Computed values

As measured, GaNi2Zr (Fm-3m) has a Sommerfeld coefficient of 17.32 mJ/(mol K²) (below 4 K, from the heat capacity, on a polycrystal). With DFT-r2SCAN, we obtain for GaNi<sub>2</sub>Zr in P6<sub>3</sub>/mmc, No. 194 an energy above hull of 0.0 meV/atom, a cohesive energy of 5.07 eV/atom, a states at Fermi level of 0.63 per eV per atom, an unenhanced Sommerfeld coefficient of 5.96 mJ/(mol K²) and a density of 8.04 g/cm³.
With DFT-r2SCAN, we obtain for Pt<sub>3</sub>Zn<sub>7</sub> in C2/m, No. 12 an energy above hull of 39 meV/atom, a cohesive energy of 3.18 eV/atom, a states at Fermi level of 0.30 per eV per atom, an unenhanced Sommerfeld coefficient of 7.0 mJ/(mol K²), a density of 12.29 g/cm³ and a formation energy with spin-orbit coupling of -0.423 eV/atom.
With DFT-r2SCAN, we obtain for Ru<sub>2</sub>SnZn in Fm-3m, No. 225 an energy above hull of 74 meV/atom, a cohesive energy of 4.39 eV/atom, a states at Fermi level of 0.86 per eV per atom, an unenhanced Sommerfeld coefficient of 8.08 mJ/(mol K²), a density of 10.75 g/cm³ and a formation energy with spin-orbit coupling of -0.054 eV/atom.
With DFT-r2SCAN, we obtain for Cr2FeGaN in P4/mmm an energy above hull of 186 meV/atom, a cohesive energy of 4.08 eV/atom, a states at Fermi level of 0.56 per eV per atom, an unenhanced Sommerfeld coefficient of 6.60 mJ/(mol K²) and a density of 6.70 g/cm³.
Calculations on Ac<sub>4</sub>O<sub>7</sub>Rh in C2/m, No. 12 with DFT-r2SCAN yield an energy above hull of 29 meV/atom, a cohesive energy of 6.41 eV/atom, a states at Fermi level of 0.14 per eV per atom, an unenhanced Sommerfeld coefficient of 3.8 mJ/(mol K²), a density of 9.15 g/cm³ and a formation energy with spin-orbit coupling of -3.122 eV/atom.
In the lab, LaPd2As2 (ThCr2Si2 type, collapsed tetragonal, I4/mmm) shows a Sommerfeld coefficient of 5.55 mJ/(mol K²) (specific heat). Calculations on LaPd2As2 in P4/nmm with DFT-r2SCAN yield an energy above hull of 0.0 meV/atom, a cohesive energy of 4.59 eV/atom, a states at Fermi level of 0.32 per eV per atom, an unenhanced Sommerfeld coefficient of 3.75 mJ/(mol K²) and a density of 8.45 g/cm³.
With DFT-r2SCAN, we obtain for FePd<sub>14</sub>Ti in P4/mmm, No. 123 an energy above hull of 26 meV/atom, a cohesive energy of 4.40 eV/atom, a states at Fermi level of 0.84 per eV per atom, an unenhanced Sommerfeld coefficient of 31.5 mJ/(mol K²) and a density of 11.2 g/cm³.
Calculations on Ga<sub>5</sub>Hf<sub>2</sub>Ni<sub>3</sub> in Cmc2<sub>1</sub>, No. 36 with DFT-r2SCAN yield an energy above hull of 27 meV/atom, a cohesive energy of 4.61 eV/atom, a states at Fermi level of 0.35 per eV per atom, an unenhanced Sommerfeld coefficient of 8.2 mJ/(mol K²), a density of 9.95 g/cm³ and a formation energy with spin-orbit coupling of -0.525 eV/atom.
Calculations on La<sub>2</sub>Pt<sub>3</sub>Si<sub>4</sub>Ta in P-4m2, No. 115 with DFT-r2SCAN yield an energy above hull of 55 meV/atom, a cohesive energy of 6.20 eV/atom, a states at Fermi level of 0.36 per eV per atom, an unenhanced Sommerfeld coefficient of 8.4 mJ/(mol K²), a density of 10.24 g/cm³ and a formation energy with spin-orbit coupling of -1.043 eV/atom.
With DFT-r2SCAN, we obtain for WCo3Ni4 in I4/mmm an energy above hull of 90 meV/atom, a cohesive energy of 5.05 eV/atom, a states at Fermi level of 0.71 per eV per atom, an unenhanced Sommerfeld coefficient of 13.44 mJ/(mol K²), a density of 11.05 g/cm³ and a formation energy with spin-orbit coupling of 0.047 eV/atom.
Calculations on AlO<sub>12</sub>Rb<sub>2</sub>Te<sub>3</sub> in R-3m, No. 166 with DFT-r2SCAN yield an energy above hull of 5 meV/atom, a cohesive energy of 4.08 eV/atom, a states at Fermi level of 0.28 per eV per atom, an unenhanced Sommerfeld coefficient of 12.1 mJ/(mol K²), a density of 5.10 g/cm³ and a formation energy with spin-orbit coupling of -1.516 eV/atom.
Calculations on CaAuAl4 in Cmcm with DFT-r2SCAN yield an energy above hull of 56 meV/atom, a cohesive energy of 3.71 eV/atom, a states at Fermi level of 0.24 per eV per atom, an unenhanced Sommerfeld coefficient of 3.42 mJ/(mol K²), a density of 4.98 g/cm³ and a formation energy with spin-orbit coupling of -0.416 eV/atom.
With DFT-r2SCAN, we obtain for CaAg9Bi2 in R-3m an energy above hull of 110 meV/atom, a cohesive energy of 2.76 eV/atom, a states at Fermi level of 0.32 per eV per atom, an unenhanced Sommerfeld coefficient of 9.1 mJ/(mol K²), a density of 9.36 g/cm³ and a formation energy with spin-orbit coupling of -0.046 eV/atom.
Calculations on Ag<sub>2</sub>HfIn in Fm-3m, No. 225 with DFT-r2SCAN yield an energy above hull of 80 meV/atom, a cohesive energy of 3.67 eV/atom, a states at Fermi level of 0.33 per eV per atom, an unenhanced Sommerfeld coefficient of 3.12 mJ/(mol K²), a density of 11.13 g/cm³ and a formation energy with spin-orbit coupling of -0.048 eV/atom.
Calculations on Pd<sub>9</sub>Pt<sub>3</sub>Sr in C2/m, No. 12 with DFT-r2SCAN yield an energy above hull of 57 meV/atom, a cohesive energy of 4.49 eV/atom, a states at Fermi level of 1.16 per eV per atom, an unenhanced Sommerfeld coefficient of 35.6 mJ/(mol K²), a density of 12.42 g/cm³ and a formation energy with spin-orbit coupling of -0.206 eV/atom.
Calculations on Co<sub>6</sub>Ga<sub>5</sub>Nb in Cmmm, No. 65 with DFT-r2SCAN yield an energy above hull of 26 meV/atom, a cohesive energy of 4.30 eV/atom, a states at Fermi level of 0.33 per eV per atom, an unenhanced Sommerfeld coefficient of 9.2 mJ/(mol K²) and a density of 9.02 g/cm³.
With DFT-r2SCAN, we obtain for Al<sub>3</sub>Cu<sub>2</sub>Ni<sub>3</sub> in P-1, No. 2 an energy above hull of 108 meV/atom, a cohesive energy of 4.46 eV/atom, a states at Fermi level of 0.41 per eV per atom, an unenhanced Sommerfeld coefficient of 7.68 mJ/(mol K²) and a density of 6.75 g/cm³.
Calculations on ordered Hf<sub>0.5</sub>Zr<sub>0.5</sub>W<sub>2</sub> in F-43m, No. 216 with DFT-r2SCAN yield an energy above hull of 0.0 meV/atom, a cohesive energy of 7.47 eV/atom, a states at Fermi level of 0.37 per eV per atom, an unenhanced Sommerfeld coefficient of 2.64 mJ/(mol K²), a density of 15.15 g/cm³ and a formation energy with spin-orbit coupling of -0.137 eV/atom.
With DFT-r2SCAN, we obtain for Ag<sub>2</sub>Al<sub>5</sub>La in Immm, No. 71 an energy above hull of 35 meV/atom, a cohesive energy of 3.73 eV/atom, a states at Fermi level of 0.33 per eV per atom, an unenhanced Sommerfeld coefficient of 6.16 mJ/(mol K²) and a density of 5.20 g/cm³.
Calculations on AsGe<sub>2</sub>Pd<sub>8</sub> in C2/m, No. 12 with DFT-r2SCAN yield an energy above hull of 5 meV/atom, a cohesive energy of 4.38 eV/atom, a states at Fermi level of 0.32 per eV per atom, an unenhanced Sommerfeld coefficient of 8.4 mJ/(mol K²) and a density of 10.63 g/cm³.
With DFT-r2SCAN, we obtain for Al<sub>3</sub>CaGe in I4mm, No. 107 an energy above hull of 90 meV/atom, a cohesive energy of 3.61 eV/atom, a states at Fermi level of 0.50 per eV per atom, an unenhanced Sommerfeld coefficient of 5.85 mJ/(mol K²) and a density of 3.14 g/cm³.
Calculations on Hf4Ni4Si7 in I4/mmm with DFT-r2SCAN yield an energy above hull of 11 meV/atom, a cohesive energy of 5.86 eV/atom, a states at Fermi level of 0.40 per eV per atom, an unenhanced Sommerfeld coefficient of 14.2 mJ/(mol K²), a density of 9.14 g/cm³ and a formation energy with spin-orbit coupling of -0.747 eV/atom.
Calculations on BaInSi in P6<sub>3</sub>/mmc, No. 194 with DFT-r2SCAN yield an energy above hull of 70 meV/atom, a cohesive energy of 3.52 eV/atom, a states at Fermi level of 0.48 per eV per atom, an unenhanced Sommerfeld coefficient of 3.42 mJ/(mol K²) and a density of 5.06 g/cm³.
With DFT-r2SCAN, we obtain for Cr3CoAs4 in P2/m an energy above hull of 37 meV/atom, a cohesive energy of 3.65 eV/atom, a states at Fermi level of 0.39 per eV per atom, an unenhanced Sommerfeld coefficient of 7.44 mJ/(mol K²) and a density of 6.70 g/cm³.
With DFT-r2SCAN, we obtain for GaIrSr in C2/m, No. 12 an energy above hull of 46 meV/atom, a cohesive energy of 4.48 eV/atom, a states at Fermi level of 0.68 per eV per atom, an unenhanced Sommerfeld coefficient of 4.83 mJ/(mol K²), a density of 8.48 g/cm³ and a formation energy with spin-orbit coupling of -0.550 eV/atom.
With DFT-r2SCAN, we obtain for Ag<sub>3</sub>Sr<sub>2</sub> in Immm, No. 71 an energy above hull of 32 meV/atom, a cohesive energy of 2.70 eV/atom, a states at Fermi level of 0.39 per eV per atom, an unenhanced Sommerfeld coefficient of 4.65 mJ/(mol K²) and a density of 6.03 g/cm³.
Calculations on HfFeGe in I4/mmm with DFT-r2SCAN yield an energy above hull of 9 meV/atom, a cohesive energy of 5.52 eV/atom, a states at Fermi level of 0.48 per eV per atom, an unenhanced Sommerfeld coefficient of 3.39 mJ/(mol K²), a density of 10.63 g/cm³ and a formation energy with spin-orbit coupling of -0.548 eV/atom.
Calculations on CdFeO<sub>4</sub>Sn in Imma, No. 74 with r²SCAN+U yield an energy above hull of 1 meV/atom, a states at Fermi level of 0.04 per eV per atom, an unenhanced Sommerfeld coefficient of 0.70 mJ/(mol K²), a density of 6.38 g/cm³ and a formation energy with spin-orbit coupling of -1.652 eV/atom.
With DFT-r2SCAN, we obtain for Al<sub>6</sub>Ba<sub>2</sub>GaPd in R-3m, No. 166 an energy above hull of 80 meV/atom, a cohesive energy of 3.65 eV/atom, a states at Fermi level of 0.27 per eV per atom, an unenhanced Sommerfeld coefficient of 6.5 mJ/(mol K²) and a density of 4.29 g/cm³.
Calculations on Cr<sub>3</sub>Rh<sub>13</sub> in Amm2, No. 38 with DFT-r2SCAN yield an energy above hull of 23 meV/atom, a cohesive energy of 5.17 eV/atom, a states at Fermi level of 0.94 per eV per atom, an unenhanced Sommerfeld coefficient of 35.5 mJ/(mol K²) and a density of 11.38 g/cm³.
With DFT-r2SCAN, we obtain for CrPd<sub>3</sub>S<sub>4</sub> in P-43m, No. 215 an energy above hull of 226 meV/atom, a cohesive energy of 3.85 eV/atom, a states at Fermi level of 0.65 per eV per atom, an unenhanced Sommerfeld coefficient of 12.24 mJ/(mol K²) and a density of 4.73 g/cm³.
With r²SCAN+rVV10, we obtain for Ag4AuTe5 in I4/m, #87 an energy above hull of 48 meV/atom, a cohesive energy of 2.93 eV/atom, a states at Fermi level of 0.49 per eV per atom, an unenhanced Sommerfeld coefficient of 11.6 mJ/(mol K²), a density of 8.67 g/cm³ and a formation energy with spin-orbit coupling of -0.032 eV/atom.